Simulation summary

When LiF (Fm-3m) is measured, the volume is 8.17 Å³/atom (diffraction) and the formation enthalpy is -616 kJ/mol, or -3.192 eV/atom (298 K). According to RPBE, LiF (Fm-3m) (compare: elements) has a V0 (RPBE) of 8.98 Å^3/atom and a ΔEf (RPBE) of -2.837 eV/atom.
At the RPBE level, tetragonal RbCrF3 perovskite (compare: mixture) shows a V0 (RPBE) of 18.18 Å^3/atom, a ΔEf (RPBE) of -2.438 eV/atom and a maximum local magnetic moment (RPBE) of 3.02 μB.
At the RPBE level, ZrPd2Zn (Fm-3m) (compare: structure) shows a V0 (RPBE) of 17.11 Å^3/atom and a ΔEf (RPBE) of -0.637 eV/atom.
According to RPBE, Ba2Mg17 (R-3m) (compare: elements) has a V0 (RPBE) of 27.73 Å^3/atom and a ΔEf (RPBE) of -0.063 eV/atom.